At the r2SCAN+rVV10 level, Ba(NH3)2Br2 in R-3m, no. 166 shows a calculated minimum vertical gap between the valence and conduction bands of 4.92 eV.
According to HSE06, Ra2PdH6 in Cmce, no. 64 has a calculated minimum vertical gap between the valence and conduction bands of 2.88 eV, a calculated band-gap energy (incl. SOC) of 2.84 eV and a calculated spin-orbit-corrected direct band-gap energy of 2.86 eV.
At the GW (G₀W₀@r2SCAN) level, CaIn2O4 in Cmcm shows a calculated minimum vertical gap between the valence and conduction bands of 3.75 eV, a quasiparticle renormalization factor Z at the VBM of 0.77, a Z(CBM) of 0.83, a calculated band-gap energy (incl. SOC) of 3.61 eV and a calculated spin-orbit-corrected direct band-gap energy of 3.75 eV. As measured, CaIn2O4 (Pnma) has a band gap of 3.2 eV (powder, approximate, RuO2-loaded photocatalyst).
At the r2SCAN+rVV10 level, AgMgCl4 in P2_1/c, no. 14 shows a calculated minimum vertical gap between the valence and conduction bands of 0.58 eV.
According to HSE06, ceria (CeO2) in Fm-3m, no. 225 has a calculated minimum vertical gap between the valence and conduction bands of 3.78 eV, a calculated band-gap energy (incl. SOC) of 3.57 eV and a density of 7.28 g/cm^3. In the lab, it shows a smallest direct gap of 3.37 eV (fluorite, powder, diffuse reflectance), a band gap of 3.2 eV (approximate value) and a density of 7 g/cm³.
According to HSE06, GaPSeS3 in P1 has a calculated minimum vertical gap between the valence and conduction bands of 3.49 eV and a calculated band-gap energy (incl. SOC) of 3.13 eV.
At the HSE06 level, Ru2As3P in Pm shows a calculated minimum vertical gap between the valence and conduction bands of 1.53 eV and a calculated band-gap energy (incl. SOC) of 0.84 eV.
According to r2SCAN, ordered Hf0.75Zr0.25O2 in P1, no. 1 has a calculated minimum vertical gap between the valence and conduction bands of 4.90 eV and a calculated band-gap energy (incl. SOC) of 4.62 eV.
At the HSE06 level, C13H18N2O in P21 shows a calculated minimum vertical gap between the valence and conduction bands of 4.45 eV and a calculated band-gap energy (incl. SOC) of 4.45 eV.
According to HSE06, BeO in Pa-3, no. 205 has a calculated minimum vertical gap between the valence and conduction bands of 7.54 eV. In experiments on BeO (wurtzite, P63mc), the band gap is 10.6 eV.
According to HSE06, RbSc(SeO3)2 in P63mc (on the r2SCAN structure) has a calculated minimum vertical gap between the valence and conduction bands of 5.95 eV. In the lab, it shows an optical gap of 4.9 eV (298 K, UV-vis diffuse reflectance).
At the r2SCAN+rVV10 level, CrZr6I12 in R-3, no. 148 shows a calculated minimum vertical gap between the valence and conduction bands of 1.09 eV and a calculated band-gap energy (incl. SOC) of 1.04 eV.
According to HSE06, OsAl2 in I4/mmm has a calculated minimum vertical gap between the valence and conduction bands of 2.07 eV.
According to r2SCAN+rVV10, Ag2TeSeS2 in Cc, no. 9 has a calculated minimum vertical gap between the valence and conduction bands of 1.07 eV and a calculated band-gap energy (incl. SOC) of 1.02 eV.
According to HSE06, K2Li14Pb3O14 in Immm, no. 71 has a calculated minimum vertical gap between the valence and conduction bands of 3.68 eV, a calculated band-gap energy (incl. SOC) of 3.44 eV and a calculated spin-orbit-corrected direct band-gap energy of 3.70 eV.
According to r2SCAN+rVV10, Cd3BeTe4 in P-43m has a calculated minimum vertical gap between the valence and conduction bands of 1.71 eV.